Simulation summary

Q: What does r²SCAN+rVV10 give for the (001) facet of La2Te (lanthanum telluride) [I4/mmm] (terminated by La over Te)?
A: The work function is 2.26 eV.

Task: estimate the HSE06 + spin-orbit coupling result for electrons in Cu3PSe4 [I-42m].
Answer: Seebeck coefficient at 300 K (doping 1e+18 per cm³) -442 μV/K, Seebeck coefficient at 300 K (doping 1e+19 per cm³) -251 μV/K, Seebeck coefficient at 300 K (doping 1e+20 per cm³) -97 μV/K and Seebeck coefficient at 300 K (doping 1e+21 per cm³) -29 μV/K

Task: estimate the r²SCAN+rVV10 result for TaS3 [C2/m].
Answer: states at Fermi level with spin-orbit coupling 0.10 per eV per atom and cohesive energy with spin-orbit coupling 5.22 eV/atom

Task: estimate the r²SCAN+rVV10 result for Cs3Pr2PmSe6 (cesium praseodymium promethium selenide) [C2/m] (remark: 4f levels left out).
Answer: calculated band gap 2.09 eV

Q: What does PET-OMAD-S (machine-learned potential) give for CuIn3Sb2Te2 [P-4m2] (uniaxial strain ε = -2% along [100])?
A: The lowest optical phonon at the zone centre (negative if imaginary) is 34.91 cm⁻¹.

Q: What does rVV10 give for C6H14N2 [P21/c] (+2.25% (001) biaxial strain)?
A: The volume is 7.6 Å³ per atom.
In the lab, unstrained C6H14N2 (P21/c) shows a volume of 8.56 Å³/atom (170 K, diffraction).

Task: estimate the r²SCAN+U result for Nd2Co(SO4)2(TeO3)2 [P-1] (at 300 K).
Answer: isochoric heat capacity 2.04 MJ/(m³ K)

Task: estimate the r²SCAN+U result for K2Fe(SO4)2·6H2O [P21/c].
Answer: Curie Weiss temperature 0.036 K

Task: estimate the r2SCAN meta-GGA result for interfacial Be occupying an Ga-or-In site in the TiN(001)/In0.5Ga0.5As(001) contact (1.44·10¹⁴ at./cm²) (remark: the Fermi level reaches a band edge; includes band bending; an idealized interface; this method failed its lab check on Si and Ge).
Answer: shift of the electron barrier (doped less clean) 0.66 eV

Q: What does r2SCAN meta-GGA give for Au6ZnGe2 (gold zinc germanide) [C2/m]?
A: The absorption of a small sphere in water (400 to 700 nm) is 15 μm²/μm³ and the absorption of a small sphere in water (700 to 1350 nm) is 3.2 μm²/μm³.

Q: What does HSE06 hybrid DFT give for ordered Cs0.5Rb0.5O2 [C2/m]?
A: The calculated band gap is 2.02 eV.

Q: What does r²SCAN+rVV10 give for Ra3TiS5 (radium titanium sulfide) [I4/mcm] (T = 300 K)?
A: The lattice thermal conductivity is 0.91 W/(m K), the isotopically pure lattice thermal conductivity is 0.91 W/(m K), the lattice thermal conductivity in 100 nm grains is 0.74 W/(m K), the lattice thermal diffusivity is 0.69 mm²/s, the isochoric heat capacity is 1.31 MJ/(m³ K) and the heat capacity weighted anharmonic linewidth percent of frequency is 4.2.

Task: estimate the r²SCAN+rVV10 and HSE06 result for VSe4 (vanadium selenide) [C2/c].
Answer: static dielectric constant 8.2

Q: What does r²SCAN+rVV10 give for ordered Ba0.8Sr0.2Te [R-3m]?
A: The rms displacement along one axis at 298 K (Ba) is 0.110 Å, the rms displacement along one axis at 298 K (Sr) is 0.112 Å and the rms displacement along one axis at 298 K (Te) is 0.110 Å.

Q: What does HSE06 hybrid DFT give for a complex of N-site P and a F interstitial (P_N–F_i) in wurtzite GaN (remark: shallow levels aren't counted)?
A: The highest stable charge is 3 e and the lowest stable charge is -1 e.

Task: estimate the MACE-MPA-0+D3(BJ) (machine-learned potential) result for orthorhombic LaO4Ta.
Answer: formation energy -3.47 eV per atom